- VFe5Al2 (R-3m): HSE06 (remark: doubtful: the run may have ended in a false, metastable or unconverged electronic or spin state) density of electronic states g(E) within roughly 0.2 eV on either side of the Fermi level 0.534 states/eV per atom, DOS spin polarization near EF -31.26 %, highest spin magnetic moment among all atomic sites 3.027 μ_B
- CLu₃Pb (Pm-3m): LDA density of electronic states g(E) within roughly 0.2 eV on either side of the Fermi level 0.399 states/eV per atom
- AlLa₂O₆Ru (R-3): r2SCAN density of electronic states g(E) within roughly 0.2 eV on either side of the Fermi level 0.425 states/eV per atom, DOS spin polarization near EF -99.84 %, highest spin magnetic moment among all atomic sites 0.647 μ_B
- FeNb₂V₃ (R-3m), +1.6% equibiaxial strain in (0001): r2SCAN density of electronic states g(E) within roughly 0.2 eV on either side of the Fermi level 0.808 states/eV per atom, E_strained − E_unstrained 5.471 meV/atom, average of the two in-plane principal stresses (tension taken as positive) 3.927 GPa
- MAX-phase CGaMn₂: rSCAN density of electronic states g(E) within roughly 0.2 eV on either side of the Fermi level 0.358 states/eV per atom, DOS spin polarization near EF -40.79 %, highest spin magnetic moment among all atomic sites 2.590 μ_B [experimental value: CGaMn2 (P63/mmc): ordered moment 1.51 μB (film, 150 nm, for Mn, 300 K, neutron diffraction)]
- CuLaSiZn₂ (Imm2): mBEEF density of electronic states g(E) within roughly 0.2 eV on either side of the Fermi level 0.360 states/eV per atom
- PtNiCu2Al6 (P3m1), +1% biaxial strain in the (0001) plane: AM05 density of electronic states g(E) within roughly 0.2 eV on either side of the Fermi level 0.195 states/eV per atom
- IrPt₂Sn₄ (R-3m), (10-11) slab, 10.9 Å thick film: rev-vdW-DF2 density of electronic states g(E) within roughly 0.2 eV on either side of the Fermi level 0.474 states/eV per atom
- Cu₂Ir (C2/m): r2SCAN+rVV10 density of electronic states g(E) within roughly 0.2 eV on either side of the Fermi level 1.103 states/eV per atom
- Ag₃Pd₅ (Cmmm), [010] axis strained uniaxially by +0.8%: PBEsol density of electronic states g(E) within roughly 0.2 eV on either side of the Fermi level 0.826 states/eV per atom, E_strained − E_unstrained 0.238 meV/atom, tension-positive uniaxial stress 0.737 GPa
- SnRhF6 (R-3): LDA density of electronic states g(E) within roughly 0.2 eV on either side of the Fermi level 0.366 states/eV per atom
- PtSi₂Ti (Pmmm): r2SCAN density of electronic states g(E) within roughly 0.2 eV on either side of the Fermi level 0.514 states/eV per atom, mean carrier speed at the Fermi energy 4.934 10⁵ m/s
- LuO₆RuSr₂ (P4/mmm): r2SCAN (remark: not the ground state) density of electronic states g(E) within roughly 0.2 eV on either side of the Fermi level 0.193 states/eV per atom, highest spin magnetic moment among all atomic sites 1.936 μ_B [experimental value: LuO6RuSr2 (P21/c): ordered moment 2.1 μB (for Ru, by neutron diffraction)]
- Ag₈P (I4/mmm), (110) slab, 12.1 Å thick film: HSE06 density of electronic states g(E) within roughly 0.2 eV on either side of the Fermi level 0.247 states/eV per atom
- Bi₂MgSn₂ (Cmc2₁), fixed MgSn₂Sb₂ cell: PBEsol density of electronic states g(E) within roughly 0.2 eV on either side of the Fermi level 0.381 states/eV per atom
- AgMg₄Pt₂ (R-3m), (0001) slab, 14.2 Å thick film: r2SCAN+SOC density of electronic states g(E) within roughly 0.2 eV on either side of the Fermi level 0.347 states/eV per atom
- Al₃Au₇ (C2/m): MS1 density of electronic states g(E) within roughly 0.2 eV on either side of the Fermi level 0.231 states/eV per atom
- InMn (P4/mmm): r2SCAN density of electronic states g(E) within roughly 0.2 eV on either side of the Fermi level 0.625 states/eV per atom, mean carrier speed at the Fermi energy 5.048 10⁵ m/s, DOS spin polarization near EF -43.34 %, highest spin magnetic moment among all atomic sites 3.849 μ_B
- Al₄NiPt₂Ru (Cmmm): PBEsol density of electronic states g(E) within roughly 0.2 eV on either side of the Fermi level 0.330 states/eV per atom
- Ni₅Ru (Amm2), +3.6% biaxial strain in (010), no Poisson relaxation: HSE06 (remark: doubtful: the cells may be in different spin or electronic states, so their differences needn't come from the stated change) density of electronic states g(E) within roughly 0.2 eV on either side of the Fermi level 0.415 states/eV per atom, DOS spin polarization near EF -40.14 %, highest spin magnetic moment among all atomic sites 1.651 μ_B
- Nb₃Ru (Fm-3m): LDA density of electronic states g(E) within roughly 0.2 eV on either side of the Fermi level 0.553 states/eV per atom, mean carrier speed at the Fermi energy 5.413 10⁵ m/s
- ruthenia (RuO₂) (P4₂/mnm), applied [100]–[001] shear of +3.38%: r2SCAN+D3(BJ)-ATM density of electronic states g(E) within roughly 0.2 eV on either side of the Fermi level 0.504 states/eV per atom, orientationally averaged unscreened plasma frequency 3.437 eV, ρ0λ averaged over transport directions 13.73 10⁻¹⁶ Ω m², E_strained − E_unstrained 4.496 meV/atom, shear stress component 4.132 GPa [experimental value: unstrained RuO2 (P42/mnm): plasma energy 5.22 eV (Drude term of Drude-Lorentz fit, bulk)]
- Ru3RhPt2 (P3m1), (11-20) surface, 4.1 Å film: r2SCAN (remark: doubtful) density of electronic states g(E) within roughly 0.2 eV on either side of the Fermi level 1.526 states/eV per atom
- TiY₈ (I4/mmm), (101) slab, 8.8 Å thick film: LDA density of electronic states g(E) within roughly 0.2 eV on either side of the Fermi level 1.818 states/eV per atom
- MoO₆RbSe (P312), uniaxially strained by +3% along [11-20], zero transverse strain: r2SCAN density of electronic states g(E) within roughly 0.2 eV on either side of the Fermi level 0.187 states/eV per atom, E_strained − E_unstrained 6.397 meV/atom, tension-positive uniaxial stress 4.622 GPa
- AgPt₄, (101) film, ~10 Å thick ({531} of the parent cubic lattice), outermost Pt replaced by Pd: BEEF-vdW density of electronic states g(E) within roughly 0.2 eV on either side of the Fermi level 1.428 states/eV per atom
- InSrZn₂ (F-43m): PBEsol density of electronic states g(E) within roughly 0.2 eV on either side of the Fermi level 0.346 states/eV per atom, second-order elastic constant C11 55.41 GPa, second-order elastic constant C12 35.27 GPa, second-order elastic constant C44 -7.23 GPa, orientationally averaged unscreened plasma frequency 6.322 eV, ρ0λ averaged over transport directions 12.64 10⁻¹⁶ Ω m²
- GeInPt₆ (Fmmm): BEEF-vdW density of electronic states g(E) within roughly 0.2 eV on either side of the Fermi level 0.687 states/eV per atom
- In₄S₂SeTe₃ (Imm2): PBEsol density of electronic states g(E) within roughly 0.2 eV on either side of the Fermi level 0.351 states/eV per atom
- Hf₃Ni₂Zn₉ (Immm), (001) slab, 10.9 Å thick film: PBEsol density of electronic states g(E) within roughly 0.2 eV on either side of the Fermi level 0.613 states/eV per atom
- Zr4Ru (I4/m): v2-sregTM density of electronic states g(E) within roughly 0.2 eV on either side of the Fermi level 1.116 states/eV per atom
- YSc2Pd3 (P4/mmm), -1.6% biaxial strain in the (001) plane: TASK density of electronic states g(E) within roughly 0.2 eV on either side of the Fermi level 0.551 states/eV per atom